Computed values

| crystal | symmetry | case | theory | bulk modulus [GPa] | experiment |
|---|---|---|---|---|---|
| SnAsS3 | R-3 | - | rVV10 | 26 | - |
| Sr3Mg4Ge4 | Immm, No. 71 | - | r²SCAN | 48 | - |
| Sc4NiIr2 | R-3m, No. 166 | - | r²SCAN | 126 | - |
| Sc2HfAlC | P4/mmm | - | MACE-MPA-0 (machine-learned potential) | 114 | - |
| Cu7Ag | P4/mmm, No. 123 | - | r²SCAN | 152 | - |
| V2WCr | Immm, No. 71 | - | r²SCAN | 245 | - |
| Sb4Te3Se3 | Cm, No. 8 | - | r²SCAN+rVV10 | 32 | - |
| Sn2SeS3 | P-1, No. 2 | - | r²SCAN+rVV10 | 34 | - |
| ZnHg3SSeTe2 | Cm, No. 8 | - | GGA-PBEsol | 50 | - |
| ZnBeO2 | P41212, No. 92 | - | r²SCAN | 169 | - |
| Li2CdSnTe4 | I-42m, No. 121 | - | r²SCAN+rVV10 | 29 | - |
| Ba2Ni2Rh | R-3m | - | r²SCAN+rVV10 | 35 | - |
| InBiTeSe | R3m, No. 160 | 1/1 SL | PET-OMAD-S+D3(BJ) (machine-learned potential) | 44 | - |
| YCu2Si2 | I4/mmm | - | r²SCAN | 125 | - |
| Cu7Ge | Fm-3m, No. 225 | - | GGA-PBEsol | 155 | - |
| SrPtAl3 | I4mm | - | PET-OMAD-S (machine-learned potential) | 73 | - |
| Y2Si3 | Imm2 | - | r²SCAN | 83 | - |
| TaZrMoS6 | P3m1, No. 156 | - | r²SCAN+D3(BJ) | 52 | - |
| Ba5SrGa4 | C2/m, No. 12 | - | r²SCAN | 10 | - |
| LiAsSe2 | Cc, No. 9 | - | r²SCAN | 23 | - |
| monoclinic gallium sesquisulfide | Cc, No. 9 | - | r²SCAN | 40 | bulk modulus 49 GPa (powder, high-pressure X-ray diffraction data of Lai et al.) |
| Au2S | Pn-3m | at 1 GPa | GGA-PBEsol | 87 | Au2S (cubic cuprite-type, Pn-3m) at ambient pressure: bulk modulus 18.6 GPa (powder, 300 K, diamond-anvil cell synchrotron XRD) |
| La2YZnS5 | Cmc21, No. 36 | - | r²SCAN | 74 | - |
| TlBi | P21/m, No. 11 | - | r²SCAN+rVV10 | 23 | - |
| TiNbMo4 | F-43m, No. 216 | - | GGA-PBEsol | 224 | - |
| YRhCd4 | F-43m | - | r²SCAN | 93 | - |
| half-Heusler TiPtSb | - | - | LDA | 151 | - |
| GaAsSiS | P3m1 | - | SevenNet-l3i5+D3(BJ) (machine-learned potential) | 41 | - |
| Y4Ru3 | I-43m, No. 217 | - | r²SCAN | 99 | - |
| TiRh2Au | P4/mmm, No. 123 | - | r²SCAN | 223 | - |
| Er3FeSi3 | C2/m | - | r²SCAN | 98 | - |
| CaCu5 | P6/mmm | - | r²SCAN | 104 | - |